## C12H14N2S6 (P-1)
r²SCAN+rVV10 results
E_above_hull: 166 meV atom⁻¹
crystal binding energy relative to isolated atoms: 4.53 eV atom⁻¹
ρ: 1.67 g/cm^3

## Zr₂TaPd (P4/mmm)
DFT-r2SCAN results
unscreened Drude plasma frequency ħω_p: 5.15 eV
lowest unscreened intraband plasma energy over electric-field directions: 4.09 eV
lowest bulk plasmon energy: 13.85 eV
−ε′/ε″ (633 nm): 0.33
solar absorptivity of the opaque material: 35 %
visible light transmission (VLT) through a 10 nm film: 22 %

## γ''-NbNi₃ (I4/mmm), uniaxially strained by -0.5% along [110]
DFT-r2SCAN results
mean atomic volume: 12.0 Å³/atom
experiment: unstrained NbNi3 (I4/mmm): volume 12.14 Å³/atom (diffraction)

## TbRuAsO (P4/nmm), free holes
r²SCAN+SOC results
remark: The undoped crystal's own electrons and holes change the coefficient by 10 μV/K or more up to 10²¹ per cm³ at 300 K, up to 10²¹ at 600 K and up to 10²¹ at 900 K, and the second set's often at heavier doping and lower temperature too. Those values hang on the overlap, and on giving electrons and holes the same relaxation time. r2SCAN can close a real gap. In the DFT code and without spin-orbit coupling, HSE06 gives these bands no gap
(PF/τ)_max (300 K): 0.47 ×10¹⁰ W/(m K² s)
(PF/τ)_max (600 K): 1.1 ×10¹⁰ W/(m K² s)
(PF/τ)_max (900 K): 1.4 ×10¹⁰ W/(m K² s)

## VF4 (Pmna)
r²SCAN+U+rVV10 results
E_above_hull: 11 meV atom⁻¹
ρ: 3.48 g/cm^3
experiment: VF4 (P21/m): density 3.15 g/cm³

## CsBrF (I4/mmm), (110) facet, CsBrF-terminated, with CsBrF beneath
r²SCAN+rVV10 results
surface formation energy: 0.18 J/m²

## SrZrN₂ (I4₁/amd)
DFT-r2SCAN results
density of states effective mass for electrons: 0.22 m_0
effective density of states in the conduction band at 300 K: 2.7e+18 cm⁻³
ΔE to next CB: 2.06 eV
mh*: 0.83 m_0
hole density-of-states effective mass: 2.3 m_0
NV (300 K): 9e+19 cm⁻³

## PdPtS₂ (Pmna)
DFT-r2SCAN results
remark: without LO-TO splitting
highest Γ-point phonon frequency: 447 cm-1

## Mg4Bi3 (I-43d), neutral C interstitial, 28-atom cell, Bi-rich
MACE-MPA-0 (machine-learned potential) results
E_f: 2.68 eV

## WNiP₂ (P6₃/mmc), (10-10) facet, P-terminated, with WNi beneath
DFT-r2SCAN results
electron work function: 5.06 eV

## Cs2CdSnTeSe3 (Cmc21)
DFT-r2SCAN results
remark: doubtful
CBM effective mass: 0.65 m_0

## Y₂Ge₃ (Immm), neutral Y interstitial (Yᵢ), 25-atom host supercell, Y-rich regime
PET-OMat-S (machine-learned potential) results
E_f: 1.11 eV

## La2C2F (C2/c)
DFT-r2SCAN results
average net Bader charge per La atom: 1.68 e
average net Bader charge per C atom: -1.24 e
average net Bader charge per F atom: -0.89 e

## SrIrAl11 (C2/m)
DFT-r2SCAN results
EFG Vzz (Sr): -1.27 ×10²¹ V/m²
η of the EFG at Sr: 0.06
Sr quadrupolar coupling magnitude: 9.39 MHz
highest zero-field quadrupole resonance frequency of the Sr nuclei: 1.56 MHz

## 3R-MoTe₂ (R3m), Mo vacancy (V_Mo), optimal growth conditions for forming the defect
r²SCAN+rVV10 with HSE06 band edges results
remark: further charges may be stable
E_form (EF at midgap): 2.83 eV

## LaRhCuSn₂ (P4/nmm)
DFT-r2SCAN results
imaginary dielectric function ε2 (interband only) at 3 eV: 10
imaginary dielectric function ε2 (interband only) at 5 eV: 8.1